Simulation summary

r²SCAN+rVV10 shifted to the HSE06 gap predicts that monoclinic GaTe (gallium telluride) (C2/m, No. 12) has a refractive index at long wavelengths of 2.90, an electronic permittivity of 8.43, a refractive index at 589 nm of 3.30, a birefringence at long wavelengths of 0.220, a birefringence at 589 nm of 0.228 and an onset of direct absorption at 1 per μm of 1.50 eV. Measurements on GaTe (monoclinic, C2/m) find an electronic permittivity of 6.97 (in the basal plane).

SevenNet-l3i5 (machine-learned potential) gives Zr2Cr3Ir (R-3m) (remark: without LO-TO splitting) a top optical phonon of 321 cm-1.

r²SCAN+rVV10 gives α-PdSn2 a lattice constant a of 6.503 Å and a lattice constant c of 24.427 Å. In the lab, PdSn2 (I41/acd) shows a = 6.492, c = 24.363 Å (tetragonal, powder XRD).

r²SCAN+rVV10 gives tetragonal La2Sb (lanthanum antimonide) (I4/mmm, No. 139) a magnetisation of 0.098 T and a spin polarisation at Fermi level of -12 %.